Calculated properties

compound & space group & system & functional & volume [Å^3/atom] & expt. \\
\hline
ilmenite-type TiMgO3 & - & -4.5% strain applied along the [0001] axis & hybrid DFT (HSE06) & 9.9 & unstrained TiMgO3 (R-3): volume 10.26 Å³/atom (diffraction) \\
orthorhombic Pb3SeTe2 & No. 71 & - & DFT-PBEsol & 31.7 & - \\